Computed values

When C21H15NS (space group P-1) is calculated with r2SCAN+rVV10, the Bader volume averaged over C sites is 10.9 Å^3, the Bader volume averaged over H sites is 6.7 Å^3, the Bader volume averaged over N sites is 15.8 Å^3 and the Bader volume averaged over S sites is 25.0 Å^3.

We ran DFT-r2SCAN on ZrSi2 (space group Cmcm) and found that its unit-cell parameter a is 3.690 Å, its unit cell dimension b is 14.86 Å, its cell length c is 3.666 Å, its calculated density is 4.871 g/cm3, its ⟨d_NN⟩ is 2.571 Å and its minimum first-shell distance around Zr is 2.723 Å. In the lab, it shows a = 3.698, b = 14.761, c = 3.665 Å (X-ray powder diffraction, on the paper's own axes) and a density of 4860 kg/m³ (orthorhombic).

We ran r2SCAN+U on Na2PuO3 (space group C2/c, No. 15) and found that its magnetic moment is 0.00 μ_B/atom.

When Na2S·5H2O (space group Cmcm) is calculated with DFT-HSE06, the calculated direct band gap is 4.75 eV and the calculated E_g^SOC is 4.75 eV.